Values from experiment

## LuP3O9 (I-43d, 208 atoms per cell, 296 K, diffraction)
Experimental results
volume of the unit cell: 3171 Å³

## SnPHO3 (Cc, Z = 4, 295 K, diffraction)
Experimental results
volume of the unit cell: 350.9 Å³

## RbI (rock-salt, Fm-3m, Z = 4, 298 K, powder X-ray diffraction)
Experimental results
volume of the unit cell: 395.4 Å³

## CeReB4 (Pbam, 24 atoms per cell, diffraction)
Experimental results
volume of the unit cell: 253.3 Å³

## Eu4As2O (I4/mmm, 14 atoms per cell, diffraction)
Experimental results
volume of the unit cell: 371.9 Å³

## CsTa6PbCl18 (P-31c, Z = 2, diffraction)
Experimental results
volume of the unit cell: 1283 Å³

## Ti3AlC2 (MAX phase, P63/mmc, Z = 2)
Experimental results
volume of the unit cell: 151.6 Å³

## H4PbC2O6 (Pnma, 52 atoms per cell, 296 K, diffraction)
Experimental results
volume of the unit cell: 569.9 Å³

## Er2FeSi2 (C2/m, 20 atoms per cell, diffraction)
Experimental results
volume of the unit cell: 370.7 Å³

## Rb2CoBr4 (Pnma, 28 atoms per cell, 293 K, diffraction)
Experimental results
volume of the unit cell: 992.8 Å³

## W2C (P-31m, Z = 3, neutron powder diffraction)
Experimental results
volume of the unit cell: 110.2 Å³

## USn3 (Cu3Au type, Pm-3m, 4 atoms per cell, 298 K, X-ray diffraction)
Experimental results
volume of the unit cell: 99 Å³